SrMg2Sb2 (P-3m1) by r²SCAN+rVV10 → shear modulus 30 GPa, Young's modulus 72 GPa
W2Rh3B5 (Imm2) by r2SCAN meta-GGA → unscreened plasma energy of free electrons 3.96 eV, least unscreened plasma energy over polarisations 3.56 eV, sunlight absorbed by an opaque piece 41 %, daylight through a 10 nm film 18 %, width of hyperbolic range 0.00 eV, mean interband ε2 from 800 to 2500 nm 41
HfNbSn (I4/mmm) by r2SCAN meta-GGA → states at the Fermi level per eV per atom of its element (Hf 5d) 0.53, states at the Fermi level per eV per atom of its element (Nb 4d) 0.55, states at the Fermi level per eV per atom of its element (Sn 5s) 0.004, states at the Fermi level per eV per atom of its element (Sn 5p) 0.11
Na2PdO2 (Immm), Pd-site vanadium by r²SCAN with HSE06 band edges → zero phonon line (hole capture at charge 0) 1.73 eV
Ca2CoWO6 (R3) by r²SCAN+U → energy above hull 27 meV/atom, density 5.88 g/cm³
Fm-3m Pd(111) on P63/mmc WSe2(0001) by r²SCAN+rVV10 → shortest distance across 2.52 Å, interface dipole 0.66 eV
Lu2Mo3O12 (lutetium molybdate) (Pbcn), Lu_i center by DD-RSH-CAM → transition level above valence band (+3/+2) 4.42 eV, transition level below conduction band (+3/+2) 3.51 eV, transition level above valence band (+2/+1) 5.49 eV, transition level below conduction band (+2/+1) 2.44 eV, transition level above valence band (+1/0) 6.40 eV, transition level below conduction band (+1/0) 1.53 eV
MoPd6In (P4/mmm) by r2SCAN meta-GGA → electrons per atom (filled shells, In 5p) 1.9, band centre from the Fermi level (filled shells, In 5p) -3.99 eV
Ru3GaGe2 (P6/mmm), P6/mmm order with 60% unlike pairs by HSEsol → computed band gap 0.0 eV
CaSb2F12 (C2), 2D form, 1 layer by r²SCAN+D4 → cleavage energy 0.2 J/m²
BaCa2LaTe4 (P2/m) by r²SCAN+rVV10 → interband ε2 (3 eV) 4.3, interband ε2 (5 eV) 7.6
LuYO3 (P2_1/m), on the lattice of LaYO3 by r2SCAN meta-GGA → lowest optical phonon at the zone centre (negative if imaginary) -55.32 cm⁻¹, mean electronic relative permittivity 3.285, long-wavelength refractive index (mean over directions) 1.812
TiAuZn (P6_3/mmc) by r2SCAN meta-GGA → width of hyperbolic range 0.00 eV, mean interband ε2 from 800 to 2500 nm 41
ordered GaSb0.25As0.75 (P-43m), at 300 K by r²SCAN+rVV10 → lattice thermal conductivity 29 W/(m K), isotopically pure lattice thermal conductivity 29 W/(m K), lattice thermal conductivity in 100 nm grains 11 W/(m K), lattice thermal diffusivity 18 mm²/s, isochoric heat capacity 1.62 MJ/(m³ K), heat capacity weighted anharmonic linewidth percent of frequency 0.58
zincblende mercury(II) selenide (F-43m) by r²SCAN+rVV10 → volume 29 Å³ per atom; vs observed: volume 28.15 Å³/atom (diffraction)
Sr2ScWO6 (P-1) by r²SCAN+U shifted to the HSE06 gap → refractive index at long wavelengths 2.19, electronic permittivity 4.79, refractive index at 589 nm 2.32, birefringence at long wavelengths 0.038, birefringence at 589 nm 0.140, onset of direct absorption at 1 per μm 2.47 eV
Ba4Ga2O7 (P2_1/c), V_Ga^{0} center, site 4e at 0.07 0.07 0.2, Ga-rich by r2SCAN meta-GGA → unrelaxed formation energy 9.23 eV, change of net moment 1 μB
La4Ir2Pt (I-42d) by r2SCAN meta-GGA → elastic constant (C11) 112 GPa, elastic constant (C12) 46.1 GPa, elastic constant (C13) 50.0 GPa, elastic constant (C33) 112 GPa, elastic constant (C44) 13.2 GPa, elastic constant (C66) 11.1 GPa
Sr2LuPaO6 (P2_1/c) by r2SCAN meta-GGA → distance to the next valence band 0.00 eV
Ta2NiTe7 (C2/m) by r²SCAN+rVV10 → electrons per atom (filled shells, Te 5p) 4.2, band centre from the Fermi level (filled shells, Te 5p) -3.41 eV
C12H10Cl2NNaO5 (P-1) by r²SCAN+rVV10 → energy above hull 269 meV/atom, cohesive energy 4.92 eV/atom, density 1.77 g/cm³
TiNb2O7 (titanium niobate) (P-1) by r2SCAN meta-GGA → volume 13 Å³ per atom
CaTaN2 (R-3m), (10-14) surface by r2SCAN meta-GGA → surface energy 1.0 J/m²
amorphous AsSbTeSe (atomic ratio As:Sb:Te:Se = 42:17:12:29) by r²SCAN with HSE06's shift (remark: a learned potential made the glass; this method failed a lab check: Tauc gap, between like materials) → computed Tauc gap 1.025 eV